Mg5Rh6In (Immm, No. 71) by r²SCAN -> shear modulus 69.6 GPa, Young's modulus 178 GPa, Poisson ratio 0.28, density 7.85 g/cm³, hydrostatic bulk modulus 136 GPa, universal anisotropy index 0.25
bismuth nickel manganese oxide (R3, No. 146) by r²SCAN+U -> shear modulus 62.9 GPa, Young's modulus 162 GPa, Poisson ratio 0.29, density 8.80 g/cm³, hydrostatic bulk modulus 123 GPa, universal anisotropy index 0.25
iron platinum (Pmma, No. 51) by r²SCAN -> shear modulus 72.2 GPa, Young's modulus 195 GPa, Poisson ratio 0.35, density 14.9 g/cm³, hydrostatic bulk modulus 212 GPa, universal anisotropy index 0.92; vs lab value: FePt (L1_0 tetragonal, P4/mmm): bulk modulus = 231 GPa (300 K, high-pressure synchrotron powder XRD); FePt (P4/mmm): shear modulus = 90.5 GPa (293 K, electromagnetic acoustic resonance), Young's modulus = 237.2 GPa (293 K, electromagnetic acoustic resonance), Poisson's ratio = 0.31 (293 K, electromagnetic acoustic resonance); FePt (P4/mmm): density = 15.5 g/cm³ (equiatomic permanent-magnet alloy)
Cs3SI (Pnma, No. 62) by r²SCAN -> shear modulus 3 GPa, Young's modulus 7 GPa
C12H10ClIN2 (P-1, No. 2) by r²SCAN+rVV10 -> shear modulus 4.3 GPa, Young's modulus 11.5 GPa, Poisson ratio 0.35, density 1.92 g/cm³, hydrostatic bulk modulus 11.9 GPa, universal anisotropy index 3.1
FeZrF6 (P-1, No. 2) by r²SCAN+U -> shear modulus 13.9 GPa, Young's modulus 26.8 GPa, Poisson ratio -0.03, density 3.49 g/cm³, hydrostatic bulk modulus 4.8 GPa, universal anisotropy index 9.2
Ba5Mg2Sb5F (Cmcm, No. 63) by r²SCAN+rVV10 -> shear modulus 23.4 GPa, Young's modulus 57.9 GPa, Poisson ratio 0.24, density 5.10 g/cm³, hydrostatic bulk modulus 36.6 GPa, universal anisotropy index 0.42
CaSb10O10S6 (C2/c) by r²SCAN -> shear modulus 14.3 GPa, Young's modulus 36.6 GPa, Poisson ratio 0.28, density 4.81 g/cm³, hydrostatic bulk modulus 27.2 GPa, universal anisotropy index 0.81; vs lab value: density = 4.99 g/cm³ (sarabauite, X-ray density from cell)